DFT results

Compound; Space group; System; observed; Method; Remark; Result
α-O4TeV; P2_1/c; -; volume 12.78 Å³/atom (diffraction); r²SCAN; -; average volume per atom 12.7 Å3/atom
Cs2HgS8Sn3; P2_12_12_1; on the r2SCAN+rVV10 structure; band gap 2.72 eV (orthorhombic); an optimally tuned hybrid with spin-orbit coupling; -; computed band gap 3.20 eV
CaMg2Rh2; P4/mbm; -; -; r²SCAN; -; average volume per atom 17.7 Å3/atom
NbSn2S3Se3; R3; at 4 GPa; -; r²SCAN+rVV10; -; average volume per atom 22.2 Å3/atom
Pb3ZrTi2O9; Cm; electrons; -; HSE06+SOC; -; "thermoelectric power at 300 K and a carrier density of 1e+18 cm⁻³ -540 μV/K; thermoelectric power at 300 K and a carrier density of 1e+19 cm⁻³ -349 μV/K; thermoelectric power at 300 K and a carrier density of 1e+20 cm⁻³ -192 μV/K; thermoelectric power at 300 K and a carrier density of 1e+21 cm⁻³ -62 μV/K"
Nb2O5-La2O3-Ta2O5-SiO2 glass (11.3 mol% SiO2, 7.5 mol% La2O3 and 7.5 mol% Ta2O5, balance Nb2O5); -; -; -; r²SCAN+rVV10; "a learned potential made the glass; this method failed its lab check; its conductivities tend to be low"; Allen–Feldman thermal conductivity κAF at T = 600 K 0.828 W m-1 K-1
amorphous La61Al39 oxynitride with 15% N; -; -; -; r²SCAN+rVV10; a learned potential made the glass; density ρ 5.33 g/cc
GaSb(110)/Cs2PbCl6(110) junction; -; -; -; r²SCAN+rVV10; -; "work of interfacial separation 0.819 J m-2; shortest interatomic distance across the interface 2.25 Å; interface dipole potential -1.08 eV"
Hf5Sn3Zn; P6_3/mcm; -; -; r²SCAN; -; average volume per atom 20.5 Å3/atom
HfIrMnRu; F-43m; -; -; r²SCAN; metallic, and in good metals electrons carry most of the heat; "K/μ 2.37; longitudinal acoustic velocity 4.82 km/s; shear wave velocity 2.50 km/s; average acoustic velocity 2.80 km/s; Debye temperature 334 K; minimal lattice thermal conductivity (k_min) 0.88 W m-1 K-1"
CdO8SrTc2; I-4; -; -; r²SCAN; -; "Nv at 300 K 1.1e+21 per cm³; ΔE to next VB (same spin) 2.78 eV; splitting between the highest spin-up and highest spin-down valence states 0.04 eV"
NpSi (021); Cmcm; outermost layer Np, subsurface Si; -; r²SCAN; -; workfunction 2.66 eV
AgS2Sc; P-3m1; electrons as charge carriers; -; HSE06+SOC; -; "thermoelectric power at 600 K and a carrier density of 1e+18 cm⁻³ -635 μV/K; thermoelectric power at 600 K and a carrier density of 1e+19 cm⁻³ -438 μV/K; thermoelectric power at 600 K and a carrier density of 1e+20 cm⁻³ -247 μV/K; thermoelectric power at 600 K and a carrier density of 1e+21 cm⁻³ -99 μV/K"
Hf3AlN(001)/Ca3GeO(110) junction; -; -; -; r²SCAN+rVV10; -; "shortest interatomic distance across the interface 1.97 Å; interface dipole potential 0.93 eV"
AuHf4N2S; P-6m2; -; -; r²SCAN; -; "plasma energy 3.42 eV; rms Fermi velocity ⟨v_F²⟩^(1/2) 4.68 ×10⁵ m/s; ρ0 × λ 21.2 ×10⁻¹⁶ Ω m²; min. plasma freq. 2.36 eV; highest plasma frequency ωp in any direction 3.84 eV; electrical resistivity times electron mean free path (ρ·λ) for transport along the best axis 17.5 ×10⁻¹⁶ Ω m²"
TiS3(001) grown on cubic HfO2(110); -; -; -; r²SCAN+rVV10 with HSE06 band edges; -; "Ev(film) - Ev(substrate) 0.0192 eV; Ec(film) - Ec(substrate) -4.33 eV"